First-principles data

According to r²SCAN, NpCa₃Na₂S₆ (C2/m, monoclinic) has a ΔE_hull of 13 meV per atom, a cohesive energy E_c of 4.63 eV atom⁻¹, a D_calc of 3.61 g cm⁻³ and a SOC-corrected formation energy of -2.088 eV atom⁻¹.
At the r²SCAN level, In2GaAlAs4 (I-4) shows an average volume per atom of 25.4 Å^3/atom.
According to GGA-PBEsol, FeBaO₃ (Pm3̄m, cubic) has a net spin moment of 0.71 Bohr magnetons per atom. Experiment gives it a saturation moment per atom of 0.7 μB (cubic perovskite, powder, in a saturating field, magnetisation).
According to r²SCAN, a (101)-oriented surface of Zn₅CuAg₄ (P4/mmm, tetragonal) (11.5 Å thick) (remark: doubtful: the cells may differ in a second way, such as a distortion that only some of them made, so their differences needn't come from the stated change) has a surface energy γ of 1.16 J/m^2.
At the r2SCAN+D3(BJ) level, a two-dimensional (2D) nanosheet of Sn₂MgO₃ (Pmmn, orthorhombic) (layer number N = 1) (remark: doubtful) shows a directionally averaged hole effective mass (harmonic mean) of 4.687 m_e.
At the r2SCAN with HSE06 band edges level, As vacancy in Ti2RhIrAs2 (Pm) (site 1b at 0.12 0.5 0.88) (remark: further charges may be stable) shows an unpaired electron number in the q = +1 state of 0.00, an unpaired electron number in the q = 0 state of 1, an unpaired electron number in the q = -2 state of 3 and an unpaired electron number in the q = -3 state of 2.
According to WC, L12 Co₃Ti (Pm3̄m, cubic) has a density of states within about 0.2 eV of the Fermi energy of 1.119 states/eV per atom, an average Fermi velocity of 2.409 10⁵ m/s, a spin polarisation near the Fermi level of -77.29 % and a largest atomic spin magnetic moment of 1.115 μ_B.
According to r²SCAN, CrMg₂H₆ (Fm3̄m, cubic) has a net spin moment of 0.22 Bohr magnetons per atom.
At the r²SCAN level, Al₃Au₄MgLa₂ (P4̄m2, tetragonal) shows a plasma frequency ω_p of 4.02 eV, a v_F,rms of 4.61 ×10⁵ m/s, a ρ·λ of 15.2 ×10⁻¹⁶ Ω m², a lowest plasma frequency ω_p of 2.51 eV, a Drude plasma energy (maximum over directions) of 4.59 eV and a best-axis ρλ of 11.8 ×10⁻¹⁶ Ω m².
According to r2SCAN with HSE06 band edges, the point defect Vac(N) in cadmium carbodiimide (R3̄m, rhombohedral) has an unpaired electron number in the q = +1 state of 0.00 and an unpaired electron number in the q = 0 state of 1.
At the r2SCAN+rVV10 level, PuLa₂Na₃S₆ (C2/m, monoclinic) shows an energy offset ΔE to the next same-spin valence band of 0.13 eV and an energy offset to the valence-band maximum of the other spin channel of 1.55 eV.
According to r²SCAN, Pt₆TiSc₅ (Immm, orthorhombic) has an interband ε_2 at 3 eV of 4.6 and an interband ε_2 at 5 eV of 17.
According to r²SCAN, Cu₂Pd₄La₃ (C2/m, monoclinic) has an interband ε_2 at 0.5 eV of 43, an interband ε_2 at 0.75 eV of 32, an interband ε_2 at 1 eV of 32, an interband ε_2 at 1.25 eV of 18, an interband ε_2 at 1.5 eV of 14 and an interband ε_2 at 2 eV of 15.
At the HSE06 with spin–orbit coupling level, holes in the valence band of Sc₄Ba₃O₉ (R3̄, rhombohedral) shows a thermoelectric power (TEP) at 900 K with doping of 1e+18 per cubic centimetre of 807 μV/K, a thermoelectric power (TEP) at 900 K with doping of 1e+19 per cubic centimetre of 609 μV/K, a thermoelectric power (TEP) at 900 K with doping of 1e+20 per cubic centimetre of 412 μV/K and a thermoelectric power (TEP) at 900 K with doping of 1e+21 per cubic centimetre of 228 μV/K.
At the r2SCAN with HSE06 band edges level, the NiAl/ZnTe (001) contact (remark: this method failed a lab check: a barrier's change between two contacts on one III–V crystal; this method failed a lab check: a barrier's change between two nitrides or other such compounds on Si or Ge) shows an electron barrier height of 1.29 eV and a hole barrier height of 0.67 eV.
According to r²SCAN, Ta₂CdSr₃O₉ (C2, monoclinic) has a cadmium electric field gradient (V_zz) of -5.45 ×10²¹ V/m², a (V_xx − V_yy)/V_zz at the Cd site of 0.34, a tantalum electric field gradient (V_zz) of 5.79 ×10²¹ V/m², a (V_xx − V_yy)/V_zz at the Ta site of 0.11, a Ta quadrupolar coupling magnitude of 444 MHz and a position of the highest-frequency peak in the tantalum NQR spectrum of 94.9 MHz.
At the HSE06 level, chlorine monofluoride (P2₁/c, monoclinic) shows a theoretical band gap E_g of 3.81 eV.
At the r2SCAN+rVV10 level, C₂₂H₃₂F₁₂N₈P₂Pd (P1̄, triclinic) shows a N 2p orbital occupancy per atom of 3.2, a normalized first moment of the occupied N 2p projected density of states about the VBM of -5.99 eV, a H 1s orbital occupancy per atom of 0.7, a normalized first moment of the occupied H 1s projected density of states about the VBM of -5.66 eV, a Pd 4d orbital occupancy per atom of 8.9 and a normalized first moment of the occupied Pd 4d projected density of states about the VBM of -1.91 eV.
According to r²SCAN, Sr₆CaZrB₆O₁₈ (R3̄, rhombohedral) has a K_0 of 66 GPa.
At the r²SCAN level, Ru₄CuSr₁₀O₂₀ (I4/m, tetragonal) shows a m* of holes parallel to the (001) plane of 6.0 m_e and a hole eff. mass (c direction) of 34 m_e.
According to HSE06, CdCu₂SiSe₄ (I4̄2m, tetragonal) has a theoretical minimum direct band gap of 1.52 eV.
According to r2SCAN+rVV10, RaTeSe₂ (Pm, monoclinic) has a volume-normalized absorption cross section of a small nanosphere in water (400–700 nm) of 15 μm²/μm³ and a volume-normalized absorption cross section of a small nanosphere in water (700–1350 nm) of 5.7 μm²/μm³.
At the PET-OMat-S (machine-learned potential) level, SnPb₃SeTe₃ (P4/mmm, tetragonal) (biaxial ε_∥ = +3%, (001) plane) shows a lowest zone-center optical phonon frequency (negative if imaginary) of -63.88 cm^-1.
At the r²SCAN level, Sc2SCl2 (P-3m1) shows a formation enthalpy of -2.22 eV atom⁻¹.
According to r2SCAN+U+rVV10, C₅H₁₈N₂O₂₁Se₆V₃ (P1, triclinic) has a m_e* (DOS) of 10 m_e, an electron effective density of states (Nc) at 300 K of 8.5e+20 cm⁻³, a separation between the lowest conduction band and the next one of the same spin of 0.02 eV, an energy separation to the opposite-spin conduction band minimum of 0.64 eV, a hole eff. mass of 42 m_e and a hole DOS effective mass of 9.3 m_e.
According to r²SCAN, Ti3Ni2Cu3 (P-62m) has a formation enthalpy of -0.21 eV atom⁻¹.
According to r²SCAN, Mn2V3O8 (P63mc) has a maximum altermagnetic splitting ΔE_max of 0.03 eV, a mean altermagnetic band splitting of 0.002 eV and a stabilization energy of the best altermagnetic state over the best non-altermagnetic state of 23.2 meV per magnetic atom.
According to r2SCAN+rVV10, InHgSeI (P3m1, trigonal) has a ⟨q_Bader⟩(Hg) of 0.08 e, a ⟨q_Bader⟩(In) of 0.98 e, a ⟨q_Bader⟩(Se) of -0.76 e and a ⟨q_Bader⟩(I) of -0.30 e.
At the r²SCAN level, Sc₅Sb₃ (Pnma, orthorhombic) shows a g(E_F) of 0.61 per eV per atom.
At the r²SCAN level, a (100)-oriented surface of dipotassium pentafluoroaluminate (P4/mmm, tetragonal) (outermost layer a half-occupied layer of K, subsurface 2 F) shows a direction-averaged surface stress (tensile positive) of -0.1 N/m.
According to r2SCAN+rVV10, MgBi₆Ba₃Se₁₃ (P2₁/m, monoclinic) has a magnesium electric field gradient (V_zz) of -0.43 ×10²¹ V/m², a (V_xx − V_yy)/V_zz at the Mg site of 0.74, a Mg quadrupolar coupling magnitude of 2.06 MHz and a position of the highest-frequency peak in the magnesium NQR spectrum of 0.570 MHz.
At the r²SCAN level, L12 Pt₃Cr shows a density of states within about 0.2 eV of the Fermi energy of 1.247 states/eV per atom, a spin polarisation near the Fermi level of 50.64 % and a largest atomic spin magnetic moment of 3.183 μ_B. In the lab, it shows an ordered moment of 2.88 μB (for Cr, polarized neutron diffraction).